Calculated properties

ordered Hg0.25Cd0.75F2 [Pm-3m] by r²SCAN -> nearest-neighbour Cd–F distance 2.34 angstrom, nearest-neighbour Hg–F distance 2.39 angstrom
Ba2CaPt4Ga3 [P-4m2] by r²SCAN -> Ba 5d contribution to N(EF) in states per eV per Ba atom 0.51, Ca 3d contribution to N(EF) in states per eV per Ca atom 0.28, Pt 5d contribution to N(EF) in states per eV per Pt atom 0.29, Ga 4s contribution to N(EF) in states per eV per Ga atom 0.077, Ga 4p contribution to N(EF) in states per eV per Ga atom 0.55
TlGaSSe [C2/m] by r2SCAN+rVV10 -> mean atomic volume 24.6 Å^3/atom
Ba2CaPbF8 [I4/mmm] by r²SCAN -> electron effective mass 1.00 m₀
C9H17NO3 [P2_1] by r2SCAN+rVV10 -> ΔHf -0.38 eV/atom
hexagonal K2SiF6 [P6_3mc] by r²SCAN -> Pugh's ratio B/G 1.91, longitudinal sound velocity vL 4.18 km s⁻¹, transverse wave speed cT 2.32 km s⁻¹, average sound velocity 2.58 km s⁻¹, characteristic Debye temperature Θ 321 K, minimum lattice thermal conductivity κ_min 0.85 W/mK
C14 HfAl2 [P63/mmc], electrons by HSE06 + spin-orbit coupling -> Seebeck coefficient at 600 K and a carrier concentration of 1e+21 cm⁻³ -34 μV K⁻¹
TlF [Pmmn] by SevenNet-0 (machine-learned potential) (remark: doubtful: it relaxed to a cell whose proportions differ from the given one's by over 8%) -> mean atomic volume 25.0 Å^3/atom [lab value: TlF (Pma2): volume = 21.63 Å³/atom (diffraction)]
Sr2TaMoO6 [I4/m] by r2SCAN+U -> in-plane (ab) hole effective mass 2.2 m₀
Mg2HgZnS4 [I-42m], Li on Zn's site by HSE06 -> (+1/-1) defect level above the top of the valence band 0.85 eV, (+1/-1) defect level below the bottom of the conduction band 1.94 eV
1L-CdBr2/1L-phosphorene by r2SCAN+rVV10 -> interfacial binding energy (Eb) 12.7 meV/Å², interlayer spacing 3.57 angstrom, interfacial dipole -0.0782 eV
CuH3NBr [P2_1] by r²SCAN -> calculated E_gap 1.71 eV
Ca3WO6 [P21/c] by r2SCAN+rVV10 -> total magnetic moment per atom 0.00 μB/atom
La2InTe [Cmcm] by r²SCAN -> modulus of elasticity in shear 28 GPa, elastic modulus 71 GPa
Ni7Al [Fm-3m] by r²SCAN -> number of electrons in occupied 3d states per Ni atom 8.8, normalized first moment of the occupied Ni 3d projected density of states about EF -2.24 eV, number of electrons in occupied 3p states per Al atom 2.6, normalized first moment of the occupied Al 3p projected density of states about EF -4.48 eV
Sr2ZnSnSe5 [Cmc21] by r2SCAN+rVV10 -> nearest-neighbour Zn–Se distance 2.36 angstrom, nearest-neighbour Sn–Se distance 2.63 angstrom, nearest-neighbour Sr–Se distance 3.04 angstrom
La2MgIr2 [Immm] by r²SCAN -> number of electrons in occupied 5d states per La atom 2.3, normalized first moment of the occupied La 5d projected density of states about EF -2.55 eV, number of electrons in occupied 4f states per La atom 0.2, normalized first moment of the occupied La 4f projected density of states about EF -2.01 eV, number of electrons in occupied 5d states per Ir atom 8.2, normalized first moment of the occupied Ir 5d projected density of states about EF -2.41 eV
VCd3 [Pm-3m], -1.5% uniaxial strain along [110], other dimensions held by PBEsol+DMFT (remark: not the ground state) -> long-time d-shell moment in the paramagnet (maximum over sites) 3.833 Bohr magnetons, maximum short-time (τ = 0) d-shell moment 3.984 Bohr magnetons
Mg4Pd15Zn [P4/mmm] by r²SCAN -> colour parameter L* 81, redness (a*) 0.00, yellowness (b*) -2, CIELAB chroma C* 2
YZnIn5 [P4/mmm] by PBEsol -> bulk resistivity at room temperature 20.1 uOhm cm
BiCu2O2(AsO4) [Pnma], T = 600 K by r²SCAN -> lattice thermal conductivity along the a axis within a single 100 nm grain 1.1 W/mK, intragranular κ_lat along the b axis (grain size 100 nm) 2.5 W/mK, lattice contribution to the thermal conductivity along c within one grain of size 100 nm 0.99 W/mK
Sr3PtZn3 [C2/m] by r²SCAN -> density of states at the Fermi level 0.62 per eV per atom
ζ-Fe2N-structured Mo2C(101) covered by Ag(001) by r2SCAN+rVV10 -> interfacial separation 1.90 angstrom
HfTi3C2N2 [P4/mmm], neutral Hf_Ti defect (next to 4 C and 2 N), 32-site supercell by optB88-vdW -> average DOS within approximately ±0.4 eV of the Fermi level 0.308 states/eV per atom